Computed values

| Compound | Symmetry | System | Functional | Calculated band gap [eV] | experiment |
|---|---|---|---|---|---|
| Ta₃Sb₄ | #139 | - | LAK | 0.00 | - |
| FeZn (110) surface | #123 | 10.7 Å thin film | PBEsol+DMFT | 0.00 | - |
| In₃Ga₂As₅ | #119 | - | HSE06 hybrid DFT | 0.57 | - |
| Na₃InI₂Cl₄ | #2 | - | HSE06 hybrid DFT | 3.11 | - |
| BiPS₄ | #73 | - | HSE06 hybrid DFT | 2.29 | - |
| ZnCd2Se3 | P3m1 | -3% uniaxial strain along [0001] | r²SCAN+D3(BJ) | 1.14 | unstrained ZnCd2Se3 (alloy, P63mc): band gap 1.99 eV (295 K, photoluminescence) |
| H-type La₂Si₂O₇ | - | uniaxial [010] strain of +1.6%, laterally clamped | DD-RSH-CAM | 8.53 | - |
| LaBi₂Sb | #12 | - | HISS | 0.00 | - |
| AgNCO | #11 | +1% biaxial strain parallel to (001) | rVV10 | 2.80 | - |
| Na₅PuO₄ | #12 | - | r2SCAN meta-GGA | 0.49 | - |
| Ru₄IrRhSi₂ | #115 | - | vdW-DF2 | 0.00 | - |
| Ca₂Ga₃Ge | #8 | - | r²SCAN+D3(BJ) | 0.00 | - |
| Y₈In | #139 | - | r2SCAN meta-GGA | 0.00 | - |
| LaAg₈Sn₃ | #156 | - | r2SCAN meta-GGA | 0.00 | - |
| CdZnAsCl | #160 | - | HSE06 hybrid DFT | 0.16 | - |
| K4NpO5 | P-1 | - | HSE06 hybrid DFT | 3.99 | - |
| CuReO₄ | #63 | - | r²SCAN+U | 1.49 | - |
| NaCl-type ScBi | - | - | r²SCAN+rVV10 | 0.00 | - |
| CsBe₂(BO₃)F₂ | #155 | - | GW (G0W0 from r²SCAN) | 9.64 | optical gap 8.23 eV (UV absorption edge) |
| Zn3CdHgSeTe4 | Pm | +3% uniaxial strain along [010], other dimensions held | HSE06 hybrid DFT | 0.74 | - |
| C₂H₃CuClN | #11 | keeping the C₂H₃AuClN lattice | HSE06+D3(BJ) | 4.45 | - |
| Al₂Ga₂SSe₅ | #164 | - | PBEsol+D3 | 0.00 | - |
| Sr2CdSnCl8 | P2/m | - | HSE06 hybrid DFT | 4.13 | - |
| Ga₄Al₂P₃As₃ | #115 | - | r²SCANh | 2.00 | - |
| Ge2SbTe3 | P21/m | - | r²SCAN+rVV10 | 0.00 | - |
| Mg₃CdO₄ | #65 | - | mTASK | 4.23 | - |
| MgCN₂ | #166 | - | r²SCAN+rVV10 | 4.22 | - |
| Ag₂(HF)₂(HF₂)F₂ | #15 | - | HSE06 hybrid DFT | 0.78 | - |
| Ba₆BiB₃S₁₂ | #14 | - | r²SCAN0 | 4.43 | - |
| TiPSe | Immm | - | HSE06 hybrid DFT | 0.00 | - |
| C6H4N2O4 | P21/c | - | HSE06 hybrid DFT | 3.49 | - |
| TlUO3 | Pm-3m | - | HSE06 hybrid DFT | 3.58 | - |